First-principles data

Task: estimate the r2SCAN on a learned potential's paths result for Ba vacancy migration in Ba$_6$NiCu (space group P-31c, #163) (path: the easiest that leads in all three directions).
Answer: 3D migration barrier 0.42 eV

Q: What does DFT (r2SCAN) give for ordered Zr$_{0.5}$Ti$_{1.5}$C (space group P-3m1, #164)?
A: The Im ε$_{inter}$ at ħω = 3 eV is 12 and the Im ε$_{inter}$ at ħω = 5 eV is 11.

Task: estimate the r2SCAN+rVV10 result for RhPBr$_2$ (space group P3m1, #156).
Answer: bulk-to-shear modulus ratio 2.20, v$_l$ 3.48 km s⁻¹, transverse speed of sound 1.85 km s⁻¹, mean sound speed 2.07 km s⁻¹, Debye temp. 221 K and minimum lattice thermal conductivity κ$_{min}$ 0.51 W m⁻¹ K⁻¹

Q: What does r2SCAN+rVV10 give for CsErZnSe3 (space group Cmcm) (at 300 K)?
A: The a-axis lattice thermal conductivity of a single 100 nm grain is 2.1 W m⁻¹ K⁻¹, the grain-interior phonon thermal conductivity parallel to b at 100 nm grain size is 0.52 W m⁻¹ K⁻¹ and the lattice thermal conductivity along the c axis within a single 100 nm grain is 1.2 W m⁻¹ K⁻¹.

Q: What does hybrid DFT (HSE06) give for TiTa$_3$Se$_6$ (space group P6$_3$22, #182)?
A: The calculated smallest valence-to-conduction band separation at the same k-point is 0.44 eV.

Q: What does r2SCAN+SOC give for Y2CoNiC (space group P4/mmm)?
A: The orbital moment μ$_L$ of Co for spins parallel to the c axis is 0.041 μ_B.

Task: estimate the hybrid DFT (HSE06) result for PbRu$_2$O$_6$ (space group P-31m, #162).
Answer: mean atomic volume 13.6 Å3/atom

When LiCu2Si (Fm-3m) at ambient pressure is measured, the volume is 12.04 Å³/atom (diffraction).
Task: estimate the PET-OMAD-S (machine-learned potential) result for LiCu$_2$Si (space group Fm-3m, #225) (under an applied pressure of 20 GPa).
Answer: mean atomic volume 10.0 Å3/atom

Q: What does r2SCAN+rVV10 give for CuHg2AlSe4 (space group I-4) (at 300 K)?
A: The heat-carrier mean free path (median) is 23 nm, the thermal-conductivity-weighted median phonon group velocity is 1.6 km s⁻¹ and the thermal-conductivity-weighted median phonon lifetime is 14 ps.

Task: estimate the DFT (r2SCAN) result for RbPbIO$_6$(0001) surface (space group P6$_3$22, #182) (terminated by half a plane of Rb, with 3 O beneath).
Answer: half the trace of the surface stress tensor (tensile positive) -0.2 N/m

Q: What does r2SCAN+rVV10 with HSE06 band edges give for tetragonal GeO$_2$(100)/tetragonal Ba$_2$ZrO$_4$(001)?
A: The band offset VBM(GeO$_2$) − VBM(Ba$_2$ZrO$_4$) is -2.86 eV and the band offset CBM(GeO$_2$) − CBM(Ba$_2$ZrO$_4$) is -3.72 eV.

Task: estimate the DFT (r2SCAN) result for Hf3Ni2CuAl3 (space group P-62m).
Answer: Ni quadrupolar coupling constant C$_Q$ (absolute value) 9.62 MHz, position of the highest-frequency peak in the nickel NQR spectrum 4.81 MHz, electric field gradient V$_{zz}$ at Cu 1.44 ×10²¹ V/m², asymmetry parameter η of the Cu EFG tensor 0.00, Cu quadrupolar coupling constant C$_Q$ (absolute value) 7.69 MHz and position of the highest-frequency peak in the copper NQR spectrum 3.84 MHz

Q: What does DFT (r2SCAN) give for Al$_4$NAs$_2$Sb (space group R3m, #160)?
A: The calculated energy gap is 0.00 eV.

Task: estimate the DFT-PBEsol result for AgTeO (space group P1, #1) (-1% (001) biaxial strain).
Answer: mean atomic volume 19.2 Å3/atom

Q: What does r2SCAN+rVV10 give for non-crystalline Ta$_2$O$_5$-doped TeO$_2$ (18.3 mol% Ta$_2$O$_5$) (remark: a learned potential made the glass; this method failed its lab check; its conductivities tend to be low)?
A: The κ$_{AF}$(600 K) is 0.647 W m⁻¹ K⁻¹.

Task: estimate the r2SCAN+SOC result for holes in Ge4As2Te7 (space group R-3m) (remark: The undoped crystal's own electrons and holes change the coefficient by 10 μV/K or more up to 10¹⁸ per cm³ at 300 K, up to 10¹⁹ at 600 K and up to 10²⁰ at 900 K, and the second set's often at heavier doping and lower temperature too. Those values hang on the gap, and on giving electrons and holes the same relaxation time. r2SCAN can close a real gap).
Answer: thermoelectric power at 300 K and a carrier density of 1e+19 cm⁻³ 110 μV/K and thermoelectric power at 300 K and a carrier density of 1e+21 cm⁻³ 32 μV/K

Q: What does DFT (r2SCAN) give for Nb$_3$PdAu (space group I4mm, #107)?
A: The elastic constant C$_{11}$ is 257 GPa, the elastic constant C$_{12}$ is 169 GPa, the elastic constant C$_{13}$ is 141 GPa, the elastic constant C$_{33}$ is 280 GPa, the elastic constant C$_{44}$ is 56.9 GPa and the elastic constant C$_{66}$ is 88.5 GPa.

Q: What does DFT (r2SCAN) give for Ca3GaAlGe2 (space group Imm2)?
A: The E$_f$ is -0.66 eV atom⁻¹.

Q: What does DFT (r2SCAN) give for La2Ni4Cu5 (space group Fmmm)?
A: The Im ε$_{inter}$ at ħω = 3 eV is 10 and the Im ε$_{inter}$ at ħω = 5 eV is 6.3.

Q: What does DFT (r2SCAN) give for CsSiNH$_4$F$_{14}$ (space group P1, #1)?
A: The E$_f$ is -1.91 eV atom⁻¹.

Task: estimate the DFT (r2SCAN) result for FeRuIrGa (space group F-43m).
Answer: E$_f$ -0.34 eV atom⁻¹

Q: What does r2SCAN+U give for Co$_3$O$_5$F (space group Pmn2$_1$, #31)?
A: The bulk-to-shear modulus ratio is 1.79, the v$_l$ is 7.63 km s⁻¹, the transverse speed of sound is 4.32 km s⁻¹, the mean sound speed is 4.80 km s⁻¹, the Debye temp. is 694 K and the minimum lattice thermal conductivity κ$_{min}$ is 2.1 W m⁻¹ K⁻¹.

Task: estimate the r2SCAN+rVV10 result for C$_{14}$H$_{15}$NO$_2$S (space group P-1, #2).
Answer: elastic constant C$_{11}$ 19.9 GPa, elastic constant C$_{12}$ 9.9 GPa, elastic constant C$_{13}$ 9.7 GPa, elastic constant C$_{22}$ 22.8 GPa, elastic constant C$_{23}$ 7.4 GPa and elastic constant C$_{33}$ 16.7 GPa

Task: estimate the DFT (r2SCAN) result for SrPt$_4$P$_6$ (space group C2/c, #15).
Answer: bulk-to-shear modulus ratio 1.96, v$_l$ 5.32 km s⁻¹, transverse speed of sound 2.93 km s⁻¹, mean sound speed 3.27 km s⁻¹, Debye temp. 376 K and minimum lattice thermal conductivity κ$_{min}$ 0.93 W m⁻¹ K⁻¹

Q: What does DFT (r2SCAN) give for Ti$_3$IrAgIn$_3$ (space group P-6, #174) (remark: doubtful)?
A: The ρ(300 K) is 131.9 uOhm cm.

Task: estimate the DFT (r2SCAN) result for Sr$_3$Au$_4$ (space group R-3, #148).
Answer: Re(ε) at 633 nm -0.32 and imaginary relative permittivity (2nk) at 633 nm 12

Task: estimate the r2SCAN+U result for Fe$_{14}$(BF$_4$)$_3$F$_{39}$ (space group R3, #146).
Answer: B$_0$ 28 GPa

Task: estimate the DFT (r2SCAN) result for Sr2Ir4GaGe3 (space group P-4m2).
Answer: C$_{abs}$/V of a small sphere in water (400–700 nm) 19 μm²/μm³ and C$_{abs}$/V of a small sphere in water (700–1350 nm) 5.6 μm²/μm³

Q: What does DFT (r2SCAN) give for AgZr$_2$F$_{11}$ (space group Ibam, #72)?
A: The mean atomic volume is 14.8 Å3/atom.

Q: What does r2SCAN with HSE06 band edges give for a native N interstitial in beta-Ca$_3$N$_2$ (defect formation energy minimized over growth conditions)?
A: The energy of formation for net charge +1 with the electron chemical potential at the VBM is 0.19 eV, the energy of formation for net charge 0 with the electron chemical potential at the VBM is 1.31 eV, the energy of formation for net charge -1 with the electron chemical potential at the VBM is 2.64 eV and the energy of formation for net charge -2 with the electron chemical potential at the VBM is 4.88 eV.

Task: estimate the DFT (r2SCAN) result for TiNb$_4$Se$_2$S$_2$ (space group C2/m, #12).
Answer: mean atomic volume 17.8 Å3/atom

Task: estimate the r2SCAN+rVV10 result for Cs$_3$K$_3$PbI$_8$ (space group R-3m, #166).
Answer: K quadrupolar coupling constant C$_Q$ (absolute value) 0.814 MHz, position of the highest-frequency peak in the potassium NQR spectrum 0.416 MHz, electric field gradient V$_{zz}$ at Pb 1.08 ×10²¹ V/m² and asymmetry parameter η of the Pb EFG tensor 0.00